Calculated properties

According to DFT-HSE06, MgHfAsP (P2/m) has a computed band gap of 0.00 eV.
According to r2SCAN+rVV10, the CdAs2 (100)/cubic GaN (110) interface has a work of separation of 1.00 J/m², a shortest distance across of 2.20 Å and an interface dipole of -0.40 eV.
At the Boltzmann equation in PET-OMat, on a structure that the potential relaxed and DFT didn't level, Na2PbNiO4 (I2_12_12_1) (temperature: 300) shows a mean lattice thermal conductivity at 300 K by the Boltzmann equation in a learned potential of 2.93 W/(m K), a mean lattice thermal conductivity with one isotope of each element at 300 K by the Boltzmann equation in a learned potential of 2.93 W/(m K), a mean width of the phonons, as a share of their frequency, at 300 K by the Boltzmann equation in a learned potential of 2.82 %, a share of the lattice thermal conductivity that is tunnelling between modes at 300 K by the Boltzmann equation in a learned potential of 20.57 %, a share of the heat-carrying phonons' scattering that is by four-phonon collisions at 300 K by the Boltzmann equation in a learned potential of 3.3 % and a free path beyond which half of the heat is carried at 300 K by the Boltzmann equation in a learned potential of 43.8 nm.
According to DFT-r2SCAN, Y2ZrCu6 (P6/mmm) has a formation energy of -0.16 eV/atom.
According to r2SCAN+rVV10, P21/m ZrTe3(001) on Pa-3 FeS2(100) has a shortest distance across of 3.18 Å and an interface dipole of -0.17 eV.
According to r2SCAN with spin–orbit coupling, valence-band holes in TlAlF4 (C2/c) has a highest power factor over relaxation time (300 K) of 23 ×10¹⁰ W/(m K² s), a highest power factor over relaxation time (600 K) of 30 ×10¹⁰ W/(m K² s) and a highest power factor over relaxation time (900 K) of 32 ×10¹⁰ W/(m K² s).
According to r2SCAN+rVV10, PtGeS4 (C2/m) has a bulk over shear modulus of 1.47, a longitudinal sound speed of 4.01 km/s, a transverse sound speed of 2.40 km/s, a mean sound speed of 2.65 km/s, a Debye temperature of 293 K and a minimum lattice thermal conductivity of 0.68 W/(m K).
According to DFT-PBEsol, Rb2CO3 (P21/c) has a formation energy of -1.80 eV/atom. Experiment gives it a formation enthalpy of -269.6 kcal/mol (298 K).
At the OFR2 level, Al8Ga (I4/mmm) (remark: doubtful: it includes the strain energy of another functional's geometry) shows a formation energy of 0.02 eV/atom.
At the DFT-r2SCAN level, an OsGe2(2 0 -1) slab (C2/m) shows a surface energy of 1.21 J/m2.
According to DFT-r2SCAN, LaMgRh2 (P4/mmm) has a formation energy of -0.58 eV/atom.
According to a fit to the RPA's screening (on r2SCAN's bands), Mg3Te2Se (Cc) has an inverse range of the screening of 1.11 Å⁻¹.
At the DFT-r2SCAN level, an orthorhombic Fe3B(2 0 1) slab (Pnma) shows a surface energy of 2.69 J/m2.
According to DFT-HSE06, CsZnScSeS2 (Cmc2_1) has a volume of 26.4 Å³/atom.
According to DFT-r2SCAN, CoSn4 (P3_121) has a formation energy of 0.10 eV/atom.
At the DFT-r2SCAN level, Li2UO4 (Pnma) shows a volume of 11.6 Å³/atom. Measurements on it find a volume of 11.73 Å³/atom (diffraction).
At the DFT-r2SCAN level, SrNi2Sb2 (I4/mmm) shows a permittivity at 633 nm (ε1) of -2.5 and a permittivity at 633 nm (ε2) of 14.
At the r2SCAN shifted to the HSE06 gap level, SrCa2N2 (P-3m1) shows an onset of direct absorption at 1 per μm of 2.97 eV, a computed onset above band gap of 0.36 eV, an onset of direct absorption at 10 per μm of 3.51 eV, a direct absorption at 589 nm of 0.00 per μm and an efficiency of an ideal solar cell 0.5 μm thick by direct absorption of 4.1 %.
According to DFT-r2SCAN, MgCuAg (P4/nmm) has a quadrupole coupling size (Cu) of 9.81 MHz, a highest NQR line (Cu) of 4.91 MHz, a field gradient Vzz (Ag) of -0.48 ×10²¹ V/m² and a field gradient's asymmetry (Ag) of 0.00.
According to DFT-r2SCAN, La3CrIn3Ge2 (P-62m) has a field gradient Vzz (Ge) of -11.6 ×10²¹ V/m², a field gradient's asymmetry (Ge) of 0.00, a quadrupole coupling size (Ge) of 55.0 MHz and a highest NQR line (Ge) of 9.16 MHz.
At the DFT-r2SCAN level, CaAg4P2 (R-3m) shows an electrons per atom (filled shells, Ag 4d) of 9.9, a band centre from the Fermi level (filled shells, Ag 4d) of -5.20 eV, an electrons per atom (filled shells, P 3p) of 4.4 and a band centre from the Fermi level (filled shells, P 3p) of -3.26 eV.
At the HISS level, an ordered Mg0.2Hg0.4Zn0.4Se(1 0 0) slab (I-4m2) (film thickness 8.3 Å) shows a surface electron affinity of 4.05 eV.
According to r2SCAN+rVV10, Na2NpBr6 (P4_2/mnm) has a computed least direct gap of 1.08 eV and a computed band gap with spin-orbit coupling of 1.48 eV.
At the DFT-r2SCAN level, LaRhAs2 (Cmcm) shows a mean Bader basin volume (La) of 22.0 Å³, a mean Bader basin volume (Rh) of 18.5 Å³ and a mean Bader basin volume (As) of 21.5 Å³.
According to r2SCAN+D3(BJ), α-N (Pa-3) (1 GPa) (remark: doubtful: two programs disagree under rVV10) has a volume of 17.8 Å³/atom.
At the r2SCAN with HSE06 band edges level, the Mg_Al defect in dmitryivanovite (CaAl2O4) (site 4e, (x, y, z) = (0.3, 0.1, 0.89), μ limit with the lowest defect E_form) shows a formation energy with Fermi level at valence band top (charge +1) of 1.64 eV, a formation energy with Fermi level at valence band top (charge 0) of 2.56 eV and a formation energy with Fermi level at valence band top (charge -1) of 4.14 eV.
According to DFT-r2SCAN, Na2Ca2ReO6 (C2/m) has an electron density of states mass of 6.5 m_e, an effective density of conduction states at 300 K of 4.2e+20 per cm³, a distance to the next conduction band of its spin of 0.17 eV, a hole mass of 12 m_e, a hole density of states mass of 13 m_e and an effective density of valence states at 300 K of 1.2e+21 per cm³.
According to r2SCAN+rVV10, ordered Cr2Se0.5S2.5 (C2) has a formation energy of -1.01 eV/atom.
According to DFT-r2SCAN, Mg3PtZn (Pmmn) has a states at Fermi level with spin-orbit coupling of 0.40 per eV per atom and a cohesive energy with spin-orbit coupling of 2.80 eV/atom.
At the DFT-HSE06 level, Ni2IrAu (P4/mmm) shows a computed band gap of 0.00 eV.
According to SCAN+rVV10, CsNbCl6 (R-3m) (remark: doubtful) has a hole mass (harmonic mean over directions) of 1.975 m_e.
At the DFT-r2SCAN level, Hf6In3C4 (P-6m2) shows a density of 11.18 g/cm³, an energy above competing phases of 11 meV/atom, a cohesive energy of 6.68 eV/atom and a states at Fermi level of 0.24 per eV per atom.